Calculated properties

With DFT (r2SCAN), we obtain for B3 BeTe an electronic permittivity of 6.88, a lowest optical vibration at Γ of 455 cm⁻¹, a highest vibration at Γ, with the longitudinal shift of 496 cm⁻¹ and a polar coupling factor 1/ε∞ − 1/ε0 of 0.0231. Measurements on it find an electronic permittivity of 6.9. With DFT (r2SCAN), we obtain for rocksalt KF an electronic permittivity of 1.94, a lowest optical vibration at Γ of 193 cm⁻¹ and a highest vibration at Γ, with the longitudinal shift of 324 cm⁻¹. As measured, it has an electronic permittivity of 1.85. Calculations on KBiP2Se6 (P2_1, #4) with DFT (r2SCAN) yield an electronic permittivity of 7.42. With DFT (r2SCAN), we obtain for orthorhombic perovskite CaTiO$_3$ an electronic permittivity of 5.64, a lowest optical vibration at Γ of -33 cm⁻¹ and a highest vibration at Γ, with the longitudinal shift of 813 cm⁻¹. As measured, it has an electronic permittivity of 6 (from n squared). Calculations on Cs$_2$PoSeS (No. 12) with DFT (r2SCAN) yield an electronic permittivity of 5.99, a lowest optical vibration at Γ of 20 cm⁻¹, a highest vibration at Γ, with the longitudinal shift of 229 cm⁻¹ and a mean frequency of the polar vibrations of 23 cm⁻¹. With DFT (r2SCAN), we obtain for BaMgH4 (Cmcm) an electronic permittivity of 4.18. With DFT (r2SCAN), we obtain for BiSnSe$_2$Br (No. 12) an electronic permittivity of 13.82. Calculations on antifluorite Mg$_2$Ge with hybrid DFT (HSE06) yield an electronic permittivity of 13.54, a lowest optical vibration at Γ of 217 cm⁻¹ and a highest vibration at Γ, with the longitudinal shift of 269 cm⁻¹. In the lab, Mg2Ge (Fm-3m) shows an electronic permittivity of 13.9. Calculations on rock-salt TlBr (Fm-3m) with DFT (r2SCAN) yield an electronic permittivity of 4.52, a lowest optical vibration at Γ of 56 cm⁻¹, a highest vibration at Γ, with the longitudinal shift of 110 cm⁻¹ and a mean frequency of the polar vibrations of 56 cm⁻¹. As measured, TlBr (cubic, Pm-3m) has an electronic permittivity of 5.34. With DFT (r2SCAN), we obtain for NaInS2 (R-3m) an electronic permittivity of 5.34, a lowest optical vibration at Γ of 124 cm⁻¹, a highest vibration at Γ, with the longitudinal shift of 316 cm⁻¹ and a mean frequency of the polar vibrations of 186 cm⁻¹. With DFT (r2SCAN), we obtain for NaLiSO4 (I-4) an electronic permittivity of 2.24, a lowest optical vibration of 133 cm⁻¹, a highest vibration at Γ, with the longitudinal shift of 1201 cm⁻¹ and a polar coupling factor 1/ε∞ − 1/ε0 of 0.289.